First-principles data

Mo3Ru2Ni (P-6m2) by WC => mean density of states in a window of roughly ±0.2 eV centred on EF 0.867 states/eV per atom
YHfSbO6 (P-31c), at T = 300 K by r²SCAN => heat-carrier mean free path (median) 70 nm, median speed of heat-carrying phonons 2.9 km/s, τ_median of heat-conducting phonons 17 ps
RhAuBi4 (C2/m) by r2SCAN+rVV10 => total magnetic moment per atom 0.00 μB/atom
LaMnSi (P4/nmm) by r²SCAN => maximum integrated spin magnetization within an atomic sphere 3.64 Bohr magnetons; vs measured: ordered moment = 3.27 μB (for Mn, at 1.4 K, by neutron diffraction, on a polycrystal)
Ca2IrH5 (I4mm) by HSE => calculated smallest direct gap 1.60 eV, calculated band-gap energy (incl. SOC) 1.61 eV, calculated minimum direct band gap with spin-orbit coupling 1.61 eV
VSiO3 (R-3), (01-12) slab by r2SCAN+U => surface energy per unit area 1.44 J m-2
Zr4PdAg (Cmmm) by r²SCAN => CIE 1976 lightness 82, a* value 2, colour coordinate b* 1, C*ab 2
Co5Ge3 (Cmmm), +2.4% biaxial strain in the (010) plane by PET-OMat-S (machine-learned potential) => energy relative to the unstrained structure 12.07 meV/atom, mean in-plane stress σ∥ (positive = tensile) 6.490 GPa
P-62m Pd2Si(0001) on P63/mmc C(0001) by r2SCAN+rVV10 => ideal work of separation (W_sep) 0.54 J m-2, shortest nearest-neighbour distance across the interface 3.02 Å, interfacial contact potential 0.24 eV
tetragonal scheelite bismuth orthovanadate (I41/a), native vanadium interstitial by DD-RSH-CAM => E(4+/3+) - E_VBM 1.48 eV, E_CBM - E(4+/3+) 2.42 eV, E(3+/2+) - E_VBM 1.58 eV, E_CBM - E(3+/2+) 2.32 eV
Fe4CoSiB2 (I4/mcm), double counting: fixed, bands: r2scan, kelvin: 600 by r2SCAN+DMFT at 600 K with a fixed double counting, paramagnetic => energy gap from paramagnetic DMFT 0.0 eV, largest PM-state long-lived site magnetic moment along one axis calculated with DMFT 0.75 Bohr magnetons, largest instantaneous local magnetic moment along one axis from DMFT 1.86 Bohr magnetons
NaCeON (R-3m) by HSE => calculated smallest direct gap 2.33 eV, calculated band-gap energy (incl. SOC) 2.21 eV
TlAlSiO4 (Pnma), hydrogen at an interstitial site (H_i) by HSE => E(1+/1−) - E_VBM 4.10 eV, E_CBM - E(1+/1−) 0.72 eV
Sc5Mg4Ga (P4/mmm) by r²SCAN => ρλ along the worst axis 25.6 ×10⁻¹⁶ Ω m², degree of spin polarization of the current 2 %
GeSb2Te4(0001)/YScO3(110) by r2SCAN+rVV10 => ideal work of separation (W_sep) 0.351 J m-2, shortest nearest-neighbour distance across the interface 3.09 Å, interface dipole potential 0.364 eV
Y2BeSi (Amm2) by r²SCAN => largest atom-resolved magnetic moment 0.15 Bohr magnetons, saturation magnetic polarisation Js 0.11 T, abs((N_↑ − N_↓)/(N_↑ + N_↓)) at EF 6 %
huntite-type neodymium gallium borate, silicon atom occupying a gallium lattice site (SiGa), at the allowed chemical potentials that minimize its formation energy by r2SCAN with HSE06 band edges => defect formation enthalpy with the Fermi energy at midgap 1.08 eV
Zn2GaCr3Te8 (R-3m) by r2SCAN+rVV10 (remark: may be too low, without LO-TO splitting) => highest lattice vibrational frequency 257 cm⁻¹
Ba5Al2Se8 (Cmce) by r2SCAN+rVV10 => Ba 5p PDOS per atom integrated over occupied states 6.0, occupied Ba 5p band centre relative to the VBM -12.42 eV, Al 3p PDOS per atom integrated over occupied states 1.8, Se 4p PDOS per atom integrated over occupied states 5.2, occupied Se 4p band centre relative to the VBM -1.56 eV
Y2Pt (Pnma) by r²SCAN => rigidity modulus 25 GPa, modulus of elasticity in tension 66 GPa
AgTlTe (P4/nmm) by r²SCAN => ρ 8.189 g/cm^3, average distance from each atom to its closest neighbor 3.101 Å, lattice parameter a 4.700 Å, c-axis lattice parameter 8.076 Å, shortest distance between silver and a neighbouring atom 2.920 Å
K3MgPu2O9 (P-3m1) by HSE => calculated smallest direct gap 2.42 eV
Nb4O5 (P42/nmc) by r2SCAN+DMFT at 600 K => DMFT magnetic-ion character of the band-edge states (lesser of the two edge values, 0 if there is no gap or a broad band defines it) 0.00 %
wurtzite beryllium selenide, fluorine atom occupying a selenium lattice site (FSe) by r2SCAN with HSE06 band edges => E(1+/0) - E_VBM 2.74 eV, E_CBM - E(1+/0) 1.38 eV, E(0/1−) - E_VBM 2.82 eV, E_CBM - E(0/1−) 1.30 eV
YRu2Si2 (I4/mmm) by r²SCAN => optical dielectric constant (real part, 633 nm) 6.1, ε″(633 nm) 15
ScZrNiCu (F-43m) by r²SCAN => Cu 3d PDOS per atom integrated over occupied states 9.6, occupied Cu 3d band center relative to the Fermi level -3.57 eV
Ag7As (Fm-3m) by r²SCAN => Im ε_inter at ħω = 0.5 eV 53, Im ε_inter at ħω = 0.75 eV 72, Im ε_inter at ħω = 1 eV 53, Im ε_inter at ħω = 1.25 eV 34, Im ε_inter at ħω = 1.5 eV 24, Im ε_inter at ħω = 2 eV 12
Mn2AlCr3Se8 (R-3m), at T = 300 K by r²SCAN => phonon frequency at which cumulative κ_lat reaches 50% of the total 48 cm⁻¹, phonon frequency at which cumulative κ_lat reaches 90% of the total 111 cm⁻¹
Sb2Te2Se (R3m) by r2SCAN+rVV10 (remark: without LO-TO splitting) => highest-frequency Γ mode without LO–TO splitting 182 cm⁻¹; vs measured: Sb2Te2Se (rhombohedral tetradymite-type, R-3m): highest zone-centre phonon = 168 cm⁻¹ (300 K, polarised micro-Raman)
Ba2SiTe4 (P21/m) by r2SCAN and r2SCAN+rVV10 => high-frequency relative permittivity 6.48, real part of the refractive index 2.54, double refraction 0.094, below-gap reflectance 0.190, electronic polarizability αe 40.0 Å³ per formula unit, highest polar longitudinal optical phonon frequency 370 cm⁻¹
ErRh4B4 (I41/acd) by r²SCAN => ⟨ε2^inter⟩ (800–2500 nm) 36
BaSc2O4 (Cmcm) by r²SCAN => calculated Eg 3.10 eV